{"compound": "TlMn2Se4 (thallium manganese selenide)", "space_group": "P2/m", "method": "r²SCAN+rVV10", "average atomic basin volume of thallium from Bader analysis [Å3]": 31.4, "average atomic basin volume of manganese from Bader analysis [Å3]": 10.6, "average atomic basin volume of selenium from Bader analysis [Å3]": 29.5}
{"compound": "ZrTi2Ni", "space_group": "Cmcm", "method": "r²SCAN", "density [g cm⁻³]": 6.02, "energy above the lowest-energy combination of other phases [meV atom⁻¹]": 44, "E_coh [eV per atom]": 5.12, "electronic density of states at the Fermi level N(EF) [per eV per atom]": 1.18}
{"compound": "Mg2MnSbO6", "space_group": "P1", "method": "r²SCAN+U", "B/G ratio": 1.86, "compressional wave velocity [km/s]": 7.58, "transverse sound velocity [km/s]": 4.24, "average speed of sound [km/s]": 4.72, "Debye temperature TD [K]": 640, "minimum lattice thermal conductivity [W m⁻¹ K⁻¹]": 1.9}
{"compound": "Sr3Sc2O5I2", "space_group": "I4/mmm", "method": "HSE06+D3", "calculated electronic band gap [eV]": 5.31}
{"compound": "Co2Pd9Pt", "space_group": "P4/mmm", "method": "r²SCAN", "calculated band gap in the presence of spin-orbit coupling [eV]": 0.00}
{"compound": "C54 Al2Ru", "system": "uniaxial strain ε = +0.75% along [010]", "experiment": "Al2Ru (orthorhombic TiSi2 type, Fddd): a = 8.011, b = 4.716, c = 8.788 Å (ceramic, powder XRD, on the paper's own axes); unstrained Al2Ru (Fddd): density = 6.206 g/cm³ (X-ray)", "method": "HSE", "cell length a [Å]": 4.687, "b lattice parameter [Å]": 8.026, "lattice constant c [Å]": 8.737, "density [g cm⁻³]": 6.267, "average nearest-neighbor distance [Å]": 2.558, "minimum first-shell distance around Al [Å]": 2.558}
{"compound": "TlY2CuSe4 (thallium yttrium copper selenide)", "space_group": "Cmcm", "method": "r²SCAN+rVV10", "E_above_hull [meV atom⁻¹]": 0.0, "E_coh [eV per atom]": 4.78, "density [g cm⁻³]": 6.25, "formation energy with SOC [eV per atom]": -1.512}
{"compound": "Co3Ir", "space_group": "Pm-3m", "method": "r²SCAN", "Fermi-level DOS including spin-orbit effects [per eV per atom]": 0.81, "E_coh with spin-orbit coupling [eV per atom]": 5.05}
{"compound": "lutetium oxide (110) (Ia-3)/calcium sulfide (100) (Fm-3m) heterojunction", "method": "r²SCAN+rVV10 with HSE06 band edges", "hole barrier from Lu2O3 into CaS [eV]": -1.28, "electron barrier from CaS into Lu2O3 [eV]": 1.04}
{"compound": "BaO10", "space_group": "P4/mcc", "method": "r²SCAN+rVV10", "principal EFG component Vzz at the Ba site [×10²¹ V/m²]": 6.18, "barium electric field gradient (EFG) asymmetry parameter": 0.00, "Ba NQCC (absolute value) [MHz]": 35.3, "frequency of the uppermost Ba NQR line [MHz]": 17.6}
{"compound": "Ca2MgN2", "space_group": "C2/m", "system": "-1% biaxial strain in the (001) plane", "method": "r²SCAN", "lowest optical phonon frequency at Γ (imaginary shown as negative) [cm-1]": 147.5}
{"compound": "Mo3Al2C(110) (P4_132)/silver chloride (110) (Fm-3m)", "method": "r²SCAN+rVV10", "minimum interfacial distance [Å]": 2.29, "interface dipole [eV]": -1.56}
{"compound": "TlNdMo2O8", "space_group": "P4/nnc", "method": "r²SCAN", "effective mass of electrons in the (001) plane [m0]": 1.6, "effective electron mass in the c direction [m0]": 1.6}
{"compound": "Al3CrS6 (aluminum chromium sulfide)", "space_group": "R3", "system": "at T = 600 K", "method": "r²SCAN", "κL along a in a single 100 nm grain [W m⁻¹ K⁻¹]": 3.2, "κL ∥ b (within one 100 nm grain) [W m⁻¹ K⁻¹]": 3.2, "lattice thermal conductivity along the c axis within a single 100 nm grain [W m⁻¹ K⁻¹]": 2.1}
{"compound": "AtBiO2Pb", "space_group": "I4mm", "method": "r²SCAN", "first-neighbor distance r(Bi–O) [Å]": 2.29, "first-neighbor distance r(Pb–O) [Å]": 2.41, "first-neighbor distance r(Bi–At) [Å]": 3.66}
{"compound": "Sc3ZrSb4", "space_group": "Cmmm", "method": "r²SCAN+rVV10", "per-atom electron population of the occupied Sb(5p) states": 3.9, "EF-referenced center of mass of the occupied Sb 5p partial DOS [eV]": -3.03}
{"compound": "Cu2BrCl3", "space_group": "C2/m", "method": "HSE", "magnitude of the largest Cu magnetic moment within atomic spheres [μB]": 0.66, "magnitude of the largest Br magnetic moment within atomic spheres [μB]": 0.17, "magnitude of the largest Cl magnetic moment within atomic spheres [μB]": 0.15}
{"compound": "SnGeS2Se2", "space_group": "Cm", "method": "HSE06+D3", "calculated lowest direct band-gap energy E_dir [eV]": 1.276}
{"compound": "Ta4Co5Sb5 (tantalum cobalt antimonide)", "space_group": "I-4", "system": "Mössbauer signal from 121Sb nuclei", "method": "r²SCAN", "mean isomer shift δ with respect to InSb [mm/s]": 2.72}
{"compound": "K6MnTe4 (potassium manganese telluride)", "space_group": "P6_3mc", "method": "r²SCAN+rVV10", "average on-site harmonic force constant for potassium [N/m]": 27, "average on-site harmonic force constant for manganese [N/m]": 80, "average on-site harmonic force constant for tellurium [N/m]": 56}
{"compound": "NbCoSi (niobium cobalt silicide)", "space_group": "F-43m", "method": "N12-SX", "calculated electronic band gap [eV]": 1.71}
{"compound": "Ca4NSbTe", "space_group": "Cmcm", "method": "r²SCAN+rVV10", "square root of the per-axis mean-square displacement (MSD) of Ca at 0 K [Å]": 0.052, "square root of the per-axis mean-square displacement (MSD) of Sb at 0 K [Å]": 0.039, "square root of the per-axis mean-square displacement (MSD) of N at 0 K [Å]": 0.059, "square root of the per-axis mean-square displacement (MSD) of Te at 0 K [Å]": 0.040}
{"compound": "AlCdSSb", "space_group": "R3m", "method": "GGA-PBEsol", "ΔEf [eV per atom]": -0.42}
{"compound": "BF4Li", "space_group": "P3_121", "experiment": "density = 1.967 g/cm³", "method": "r²SCAN", "shear modulus μ [GPa]": 6.4, "Young's modulus (Y) [GPa]": 16.2, "ν": 0.26, "density [g cm⁻³]": 2.13, "incompressibility K [GPa]": 10.7, "universal anisotropy": 0.54}